Simulation summary

rock-salt TaC (Fm-3m); DFT (PBE); free-carrier plasma energy averaged over all directions: 8.160 eV; product of resistivity and electron mean free path, averaged over directions: 7.072 10⁻¹⁶ Ω m²; vs measured: plasma energy = 7.9 eV (fit to optical phase data)
CsCl-type RuSi; DFT (PBE); free-carrier plasma energy averaged over all directions: 5.725 eV; product of resistivity and electron mean free path, averaged over directions: 17.20 10⁻¹⁶ Ω m²
rhombohedral Sb (R-3m), under biaxial strain of +2% in the (0001) plane; DFT (r2SCAN); free-carrier plasma energy averaged over all directions: 2.681 eV; free-carrier plasma energy in the ab plane: 3.006 eV; ωp ∥ c: 1.869 eV; product of resistivity and electron mean free path, averaged over directions: 67.51 10⁻¹⁶ Ω m²; resistivity–mean free path product in the basal plane: 55.96 10⁻¹⁶ Ω m²; c-axis resistivity scaling figure of merit (ρ0λ): 115.0 10⁻¹⁶ Ω m²
Ag2Ga3 (P-3m1); DFT (r2SCAN); free-carrier plasma energy averaged over all directions: 7.936 eV; free-carrier plasma energy in the ab plane: 7.740 eV; ωp ∥ c: 8.315 eV; product of resistivity and electron mean free path, averaged over directions: 9.300 10⁻¹⁶ Ω m²; resistivity–mean free path product in the basal plane: 9.844 10⁻¹⁶ Ω m²; c-axis resistivity scaling figure of merit (ρ0λ): 8.375 10⁻¹⁶ Ω m²